composition	cell volume V (experimental) [Å³]
ThS (face-centred cubic, Fm-3m, Z = 4)	183.4
NaFeO2 (γ, P41212, 16 atoms per cell, 1373 K, neutron powder diffraction)	233.9
TiO2 (anatase, I41/amd, 12 atoms per cell)	136.2
CoAl2O4 (spinel, Fd-3m, 56 atoms per cell, quenched from 1473 K, X-ray diffraction)	532.4
MgH2 (P42/mnm, 6 atoms per cell, diffraction)	61.62
Cu2C2N2H3Cl2 (P21/c, 44 atoms per cell, 296 K, diffraction)	573.9
AuSn (NiAs type (B8), P63/mmc, Z = 2)	90.95
LaTaO4 (Cmc21, 24 atoms per cell, diffraction)	329.3